First-principles data

* orthorhombic CrOs3Al2 in Cmmm: LDA density of states within about 0.2 eV of the Fermi level 0.749 states/eV per atom, largest spin moment on one atom 0.000 μB
* tetragonal Cu5AgSi in P4/mmm: r²SCAN density of states within about 0.2 eV of the Fermi level 0.303 states/eV per atom
* orthorhombic Zr3ZnO(110) surface in Cmcm, slab thickness = 9.7 Å: HSE03 density of states within about 0.2 eV of the Fermi level 0.723 states/eV per atom
* Mo5Ru3Ni2 in Cm, at 7.5 GPa: HSE density of states within about 0.2 eV of the Fermi level 0.632 states/eV per atom
* monoclinic InGa2BSb4 in Pm: WC (remark: doubtful: the average over energy may be far from the value at the Fermi level itself, and can even change the other way) density of states within about 0.2 eV of the Fermi level 0.047 states/eV per atom
* NbVMo2 in Fm-3m: r2SCAN+SOC density of states within about 0.2 eV of the Fermi level 0.651 states/eV per atom, mean Fermi velocity 6.797 10⁵ m/s
* trigonal V2SSeTe2 in P3m1: LDA density of states within about 0.2 eV of the Fermi level 0.860 states/eV per atom, spin polarisation near the Fermi level -3.58 %, largest spin moment on one atom 0.370 μB
* monoclinic V2TiMoSi4 in Pm: SG4 density of states within about 0.2 eV of the Fermi level 0.830 states/eV per atom
* tetragonal BaCoSn3 in I4mm, shear strain of +3.6% between the [110] and [001] directions: PBEsol+SOC density of states within about 0.2 eV of the Fermi level 0.532 states/eV per atom
* tetragonal arsenic dioxide in I4_1/amd: GGA-PBEsol density of states within about 0.2 eV of the Fermi level 0.296 states/eV per atom
* T′-lanthanum cuprate in I4/mmm, (100) plane strained biaxially by -0.8%: optB88-vdW+U density of states within about 0.2 eV of the Fermi level 0.242 states/eV per atom
* L12 CrPt3 in Pm-3m: r2SCAN+SOC density of states within about 0.2 eV of the Fermi level 1.204 states/eV per atom, largest spin moment on one atom 3.210 μB, largest orbital moment on one atom, in size 0.151 μB [observed: ordered moment 2.88 μB (for Cr, polarized neutron diffraction)]
* tetragonal Fe4Ga3Ge in P4/mmm: optB86b-vdW density of states within about 0.2 eV of the Fermi level 1.011 states/eV per atom, spin polarisation near the Fermi level -51.66 %, largest spin moment on one atom 0.684 μB
* tetragonal Y5AgIn4(101) surface in P4/mmm, slab thickness = 10.5 Å: BLYP density of states within about 0.2 eV of the Fermi level 1.030 states/eV per atom
* cubic Cu3AsSe4 in P-43m, uniaxial [001] strain of -3%: r2SCAN+D3(BJ) density of states within about 0.2 eV of the Fermi level 0.370 states/eV per atom
* monoclinic Y2ZnSn(010) surface in P2_1/m, slab thickness = 8.4 Å: r2SCAN+D3(BJ)-ATM density of states within about 0.2 eV of the Fermi level 0.866 states/eV per atom
* tetragonal BaAg3Pb in I4mm: HISS density of states within about 0.2 eV of the Fermi level 0.373 states/eV per atom
* C15 NbCr2 in Fd-3m, at 1.5 GPa: r²SCAN density of states within about 0.2 eV of the Fermi level 1.012 states/eV per atom
* tetragonal Pd6NiBi in P4/mmm: WC density of states within about 0.2 eV of the Fermi level 1.403 states/eV per atom, spin polarisation near the Fermi level -45.72 %, largest spin moment on one atom 0.780 μB
* cubic Mg2Y6N in Fm-3m: GGA-PBEsol density of states within about 0.2 eV of the Fermi level 1.193 states/eV per atom, shear modulus (Hill average) 33.11 GPa, Young's modulus (Hill average) 82.18 GPa, elastic constant C11 85.21 GPa, elastic constant C12 36.75 GPa, elastic constant C44 40.81 GPa
* Zr2BiSb in R3m: AM05 density of states within about 0.2 eV of the Fermi level 0.319 states/eV per atom, mean Fermi velocity 2.930 10⁵ m/s
* MnSeTe, sheet, two layers, parallel, Se over Mn: mTASK density of states within about 0.2 eV of the Fermi level 0.401 states/eV per atom, spin polarisation near the Fermi level 72.05 %, largest spin moment on one atom 3.984 μB
* tetragonal Cd4SSe2Te in P4/mmm: HSE density of states within about 0.2 eV of the Fermi level 0.058 states/eV per atom
* rhombohedral DyY2Si6 in R-3m: HSE density of states within about 0.2 eV of the Fermi level 0.520 states/eV per atom, spin polarisation near the Fermi level 0.71 %, largest spin moment on one atom 5.026 μB